When MgSe (R3m) is calculated with PBEsol, the lowest Γ-point phonon frequency excluding acoustic modes (imaginary reported as negative) is 47.42 1/cm, the mean κ<sub>lat</sub> (T = 300 K) is 14.23 W m⁻¹ K⁻¹, the κ<sub>lat</sub> ⊥ c at 300 K is 14.44 W m⁻¹ K⁻¹, the lattice thermal conductivity in the c direction at 300 K is 13.80 W m⁻¹ K⁻¹ and the average lattice thermal conductivity of the isotopically pure crystal at 300 K is 15.16 W m⁻¹ K⁻¹.

We ran r²SCAN on Sc2FeGa4Ge2 (I4/mmm) and found that its theoretical density is 6.174 g cm⁻³, its mean nearest-neighbour (NN) spacing is 2.557 angstrom, its cell length a is 4.044 angstrom, its lattice parameter c is 18.75 angstrom and its average Ga-site bond length (11 nearest neighbors) is 2.749 angstrom.

When the V-Co compound VCo (Pm-3m, No. 221) is calculated with r²SCAN, the shear modulus of elasticity is 105 GPa and the Young's modulus is 270 GPa.

We ran r2SCAN+rVV10 with HSE06 band edges on the hydrogen interstitial (H<sub>i</sub>) in SmCsSiS<sub>4</sub> (P2<sub>1</sub>2<sub>1</sub>2<sub>1</sub>, No. 19) (defect formation energy minimized over growth conditions) and found that its formation energy (E<sub>F</sub> = E<sub>g</sub>/2) is 1.61 eV.

We ran r²SCAN on a gold atom occupying a boron lattice site (Au<sub>B</sub>) in wurtzite boron monophosphide (P6<sub>3</sub>mc, No. 186) (1 in every 36 substituted) and found that its ΔE<sub>sub</sub> is 4.50 eV.

When a neutral boron antisite on the ruthenium site (B<sub>Ru</sub>) in magnesium ruthenium gallium boride Mg<sub>3</sub>Ru<sub>3</sub>Ga<sub>2</sub>B (P-62m, No. 189) (relative to the pure elements, supercell of 27 atoms) is calculated with HSE06 (remark: doubtful: it includes the strain energy of another functional's geometry), the formation enthalpy is 1.46 eV.

We ran HSE06 with spin–orbit coupling on electrons in CaB12H12 (C2/c) and found that its thermoelectric power at 600 K and a carrier density of 1e+18 cm⁻³ is -526 μV/K, its thermoelectric power at 600 K and a carrier density of 1e+19 cm⁻³ is -329 μV/K, its thermoelectric power at 600 K and a carrier density of 1e+20 cm⁻³ is -148 μV/K and its thermoelectric power at 600 K and a carrier density of 1e+21 cm⁻³ is -44 μV/K.

We ran r²SCAN on the La-Li-Al compound LaLi<sub>3</sub>Al<sub>2</sub> (P6/mmm, No. 191) and found that its calculated VBM–CBM gap is 0.00 eV.

We ran PBEsol on ZnNi2AuN (P4/mmm) (on the lattice of MgNi2AuN) and found that its lowest Γ-point phonon frequency excluding acoustic modes (imaginary reported as negative) is 43.77 1/cm.

When a neutral native fluorine interstitial (F<sub>i</sub>) in rubidium gold fluoride RbAuF<sub>6</sub> (R-3, No. 148) (24 atoms per supercell) is calculated with GW (G0W0 from r2SCAN), the calculated widest gap in the density of states around E<sub>F</sub> is 5.138 eV and the calculated gap between the highest occupied and lowest unoccupied levels is 5.138 eV.

When TaNiS3 (P21/m) is calculated with r2SCAN+rVV10, the reflectivity at 450 nm is 35 %, the reflectivity at 550 nm is 37 %, the reflectivity at 633 nm is 35 % and the reflectivity at 650 nm is 35 %.

When BeCN<sub>2</sub> (I-4m2, No. 119) is calculated with r²SCAN, the cell volume per atom is 9.5 Å³ per atom.

We ran r2SCAN+rVV10 on Ga<sub>2</sub>AsP(001) [zincblende (100)] on top of Sr<sub>4</sub>As<sub>2</sub>O(001) and found that its shortest film–substrate distance is 2.45 angstrom.

When FeV (Pm-3m) (-1% biaxial strain in the (001) plane) is calculated with LDA, the density of states within about 0.2 eV of the Fermi energy is 1.493 states/eV per atom, the mean Fermi speed is 2.619 10⁵ m/s, the spin polarisation of the electronic states near the Fermi level is 54.65 %, the largest atomic spin magnetic moment is 0.688 Bohr magnetons, the strain energy per atom is 1.143 meV/atom and the average in-plane stress (tensile positive) is -1.527 GPa. As measured, unstrained FeV (CsCl type, ordered, Pm-3m) has an ordered moment of 1.14 μB (for Fe, approximate, derived from sublattice moments of 80% ordered sample).

When the La-Pd-Bi compound LaPd<sub>4</sub>Bi<sub>4</sub> (I4/m, No. 87) is calculated with r2SCAN+rVV10, the 6s orbital population per Bi atom (occupied states) is 1.8, the DOS-weighted average of E − E<sub>F</sub> over occupied Bi 6s states is -11.04 eV, the 6p orbital population per Bi atom (occupied states) is 3.2 and the DOS-weighted average of E − E<sub>F</sub> over occupied Bi 6p states is -3.01 eV.

We ran r2SCAN+rVV10 on the (51-2) surface of AgMgInSe3 (Cm) and found that its surface energy γ is 0.52 J m⁻².

We ran r2SCAN with HSE06's shift on amorphous Si40Hf31Zr29 oxide (remark: a learned potential made the glass) and found that its calculated E<sub>g</sub> (Tauc) is 5.652 eV and its n(633 nm) is 1.861.

When ScHf2NiIr2Al3 (Amm2) is calculated with r²SCAN (remark: metallic, and in good metals electrons carry most of the heat), the B/G is 2.81, the longitudinal wave speed c<sub>L</sub> is 4.77 km s⁻¹, the transverse wave speed c<sub>T</sub> is 2.34 km s⁻¹, the average speed of sound is 2.63 km s⁻¹, the Debye temperature T<sub>D</sub> is 308 K and the minimum phonon thermal conductivity is 0.81 W m⁻¹ K⁻¹.

When C14H10N4O6 (P21/c) is calculated with HSE06, the calculated VBM–CBM gap is 2.80 eV.

When rock-salt NbC (Fm-3m) (compare: mixture) is calculated with LDA, the V<sub>0</sub> (LDA) is 10.84 Å³ per atom and the E<sub>form</sub> calculated within the LDA is -0.628 eV/atom. In experiments on NbC (Fm-3m), the volume is 11.16 Å³/atom (diffraction) and the formation enthalpy is -138.9 kJ/mol (298 K).

We ran r2SCAN with spin–orbit coupling on electron transport in C<sub>6</sub>H<sub>4</sub>BaN<sub>2</sub>O<sub>5</sub> (P-1, No. 2) (remark: The electrons are so heavy that they may hop rather than move in bands, which the calculation assumes) and found that its thermoelectric power at 900 K and a carrier density of 1e+18 cm⁻³ is -793 μV/K, its thermoelectric power at 900 K and a carrier density of 1e+19 cm⁻³ is -594 μV/K, its thermoelectric power at 900 K and a carrier density of 1e+20 cm⁻³ is -396 μV/K and its thermoelectric power at 900 K and a carrier density of 1e+21 cm⁻³ is -195 μV/K.

We ran r2SCAN+rVV10 on amorphous Sb<sub>40</sub>Te<sub>10</sub>S<sub>50</sub> (at.%) (remark: a learned potential made the glass) and found that its average Born effective charge of S is -2.31 e, its average Born effective charge of Sb is 3.33 e and its average Born effective charge of Te is -1.80 e.

When the calcium silver tin selenide CaAg<sub>2</sub>SnSe<sub>4</sub> (I222, No. 23) is calculated with r2SCAN+rVV10, the distance to the convex hull is 69 meV/atom, the energy of cohesion is 3.58 eV/atom, the theoretical density is 5.52 g cm⁻³ and the ΔE<sub>f</sub> with SOC is -0.726 eV/atom.

When the mercury beryllium sulfide Hg<sub>3</sub>Be<sub>2</sub>S<sub>5</sub> (R3m, No. 160) is calculated with PBEsol, the cell volume per atom is 20.6 Å³ per atom.

When the Hf-Ni compound Hf<sub>2</sub>Ni<sub>3</sub> (I4/mmm, No. 139) is calculated with r²SCAN, the formation energy per atom is -0.42 eV/atom.

We ran r²SCAN on the Zr-Ru-In compound Zr<sub>6</sub>RuIn (R-3, No. 148) and found that its Zr 4d partial density of states at the Fermi level per eV per Zr atom is 1.07, its Ru 4d partial density of states at the Fermi level per eV per Ru atom is 0.46, its In 5s partial density of states at the Fermi level per eV per In atom is 0.038 and its In 5p partial density of states at the Fermi level per eV per In atom is 0.35.

When the potassium gallium oxide K<sub>3</sub>GaO<sub>3</sub> (C2/m, No. 12) is calculated with r²SCAN, the compression modulus is 44 GPa.

We ran r²SCAN on the Sc-Co-Rh-Pd compound Sc<sub>4</sub>CoRh<sub>2</sub>Pd (R-3m, No. 166) and found that its elastic constant C<sub>11</sub> is 202 GPa, its elastic constant C<sub>12</sub> is 90.1 GPa, its elastic constant C<sub>13</sub> is 89.4 GPa, its elastic constant C<sub>33</sub> is 202 GPa, its elastic constant C<sub>44</sub> is 55.1 GPa and its elastic constant C<sub>14</sub> is -0.3 GPa.

We ran r²SCAN on Cu2Au2Zn7 (C2/m) and found that its shear modulus of elasticity is 47.3 GPa, its Young's modulus is 125 GPa, its Poisson ratio is 0.32, its theoretical density is 10.2 g cm⁻³, its hydrostatic bulk modulus is 117 GPa and its A<sub>U</sub> is 0.16.

We ran LDA on ordered CoCl<sub>0.5</sub>I<sub>2.5</sub> (Amm2, No. 38) (remark: doubtful: the gap is so narrow that the bands may be inverted) and found that its hole effective mass m<sub>h</sub>* harmonically averaged over directions is 3.720 m₀.

We ran a dielectric-dependent hybrid with spin–orbit coupling on YInO<sub>3</sub>/BaTiO<sub>3</sub>, pseudomorphic on La<sub>0.5</sub>Y<sub>0.5</sub>Al<sub>0.25</sub>In<sub>0.75</sub>O<sub>3</sub>(001) and found that its valence band offset ΔE<sub>v</sub> (positive if lower in the second layer) is 0.053 eV, its calculated E<sub>g</sub>(first layer) is 4.828 eV and its calculated E<sub>g</sub>(second layer) is 3.197 eV.

We ran r2SCAN with HSE06 band edges on La on Sn's site in rutile SnO2 (P42/mnm) (remark: further charges may be stable) and found that its number of unpaired electrons per defect of charge 0 is 1 and its number of unpaired electrons per defect of charge -1 is 0.00.